{"compound": "CdSe", "space_group": "Fm-3m", "lab value": "CdSe (P63mc): volume = 28.05 Å³/atom (diffraction)", "method": "PET-MAD-S 1.6 (machine-learned potential)", "atomic volume [A^3/atom]": 22.9}
{"compound": "Na₃YBr₆", "space_group": "R3", "method": "PBE", "formation energy from the elements [eV atom⁻¹]": -1.72}
{"compound": "KMo₃Te₃", "space_group": "P6₃/m", "method": "r²SCAN", "density [g cm⁻³]": 6.15, "cohesive energy [eV atom⁻¹]": 4.10}
{"compound": "Hf₄MoPd", "space_group": "P4/mmm", "method": "PBE", "atomic volume [A^3/atom]": 19.5}
{"compound": "NiRuAl₂", "space_group": "P4/mmm", "method": "PBE", "minimum optical phonon frequency ω_min at the Γ point (imaginary modes negative) [cm^-1]": 158.1}
{"compound": "Li₂Br₃O₂(ClO₂)", "space_group": "P1", "method": "r2SCAN+rVV10", "frequency of the lowest Γ-point optical mode [cm^-1]": 58, "highest Γ-point phonon frequency including LO–TO splitting [cm^-1]": 889}
{"compound": "RbTaO₃", "space_group": "R3m", "method": "HSE06", "theoretical lowest direct bandgap [eV]": 4.51}
{"compound": "ferroelectric orthorhombic HfO₂", "lab value": "HfO2 (phase not stated): smallest direct gap = 5.9 eV, density = 10.2 g/cm³", "method": "HSE06", "theoretical lowest direct bandgap [eV]": 6.35, "density [g cm⁻³]": 10.46, "decomposition energy (negative if stable) [meV per atom]": 24}
{"compound": "Hg₂S", "space_group": "Pn-3m", "method": "PBEsol", "atomic volume [A^3/atom]": 35.2}
{"compound": "BaHf₂O₅", "space_group": "Cmmm", "system": "temperature: 300", "method": "PET-OMAD", "lattice thermal conductivity along the most conductive direction at room temperature from the Boltzmann transport equation with a machine-learned potential [W m⁻¹ K⁻¹]": 10.55, "smallest eigenvalue of κ_lat (ML potential, phonon BTE, T = 300 K) [W m⁻¹ K⁻¹]": 4.30, "lattice thermal conductivity anisotropy ratio κ_max/κ_min at room temperature (BTE, machine-learned potential)": 2.45, "κL,avg (300 K, isotopically pure, BTE, MLIP) [W m⁻¹ K⁻¹]": 7.59, "MLIP-BTE average phonon linewidth normalized by frequency at room temperature [%]": 2.3, "phonon MFP at 50% of cumulative κL at room temperature from the Boltzmann transport equation with an MLIP [nm]": 15.1}
{"compound": "Nb₂N₃", "space_group": "P-4m2", "method": "PBEsol", "electrical resistivity due to phonon scattering at room temperature along the least resistive direction [μΩ-cm]": 34.85, "electrical resistivity anisotropy ratio (max/min)": 3.58, "resistivity due to phonon scattering at 77 K, calculated with Ziman's formula [μΩ-cm]": 3.36, "temperature coefficient of the phonon-limited resistivity at room temperature [% per K]": 0.446, "electron momentum relaxation time at room temperature (Drude model) [fs]": 7.8, "plasma frequency (PBEsol) [eV]": 3.70}
{"compound": "rock-salt CaTe", "space_group": "Fm-3m", "system": "at 2 GPa", "method": "PET-MAD-S 1.6 (machine-learned potential)", "average κL at room temperature [W m⁻¹ K⁻¹]": 11.74, "isotopically pure lattice thermal conductivity κ_pure at room temperature, averaged over x, y and z [W m⁻¹ K⁻¹]": 12.28}
{"compound": "Cs₂NiHgH₆", "space_group": "Fm-3m", "method": "r2SCAN+rVV10", "shear modulus [GPa]": 12, "Young's modulus E [GPa]": 29}
{"compound": "TiMo₂B₆", "space_group": "R-3m", "method": "r²SCAN", "D(E) averaged from about 0.4 eV below to about 0.4 eV above EF [states/eV per atom]": 0.381}
{"compound": "MoSeI", "space_group": "F-43m", "method": "r²SCAN", "formation energy from the elements [eV atom⁻¹]": -0.59}
{"compound": "Gd₂H₄S", "space_group": "R-3m", "method": "r²SCAN", "density [g cm⁻³]": 6.73, "decomposition energy (negative if stable) [meV per atom]": -23, "cohesive energy [eV atom⁻¹]": 4.06}
{"compound": "GeSb₂Se₄", "space_group": "R-3m", "method": "r²SCAN", "remark": "without LO-TO splitting", "highest optical phonon frequency at Γ [cm^-1]": 208}
{"compound": "Hf₃Zr₃CN₅", "space_group": "P2/m", "method": "PBEsol", "D(E) averaged from about 0.4 eV below to about 0.4 eV above EF [states/eV per atom]": 0.288}
{"compound": "NaSnF3", "space_group": "R-3", "method": "r2SCAN+rVV10", "density [g cm⁻³]": 3.66, "decomposition energy (negative if stable) [meV per atom]": 36, "cohesive energy [eV atom⁻¹]": 4.11}
{"compound": "ZnTe with 20% CdTe, doped with 10^17 cm⁻³ Na, grown at 800 °C with anion share 0.65", "method": "VASP (PBEsol with hybrid band edges)", "log10 hole carrier concentration (cm-3)": 16.79, "acceptor level measured from the valence-band edge [eV]": 0.0457, "log₁₀(compensating charge density/cm⁻³)": 16.67, "supersaturation Δμ [eV]": -0.323}
{"compound": "W₂Ge₃", "space_group": "I4/mmm", "method": "PET-OMAD-S (machine-learned potential)", "minimum optical phonon frequency ω_min at the Γ point (imaginary modes negative) [cm^-1]": 84.44}
{"compound": "CsBMo₂O₈", "space_group": "P-3m1", "method": "SevenNet-l3i5 (machine-learned potential)", "remark": "without LO-TO splitting", "highest optical phonon frequency at Γ [cm^-1]": 1010}
{"compound": "La₂Te", "space_group": "I4/mmm", "method": "r2SCAN+rVV10", "decomposition energy (negative if stable) [meV per atom]": -8, "DOS at EF [per eV per atom]": 0.88}
{"compound": "RbBe₂F₅", "space_group": "P321", "method": "r²SCAN", "density [g cm⁻³]": 2.87, "decomposition energy (negative if stable) [meV per atom]": -7, "cohesive energy [eV atom⁻¹]": 5.02}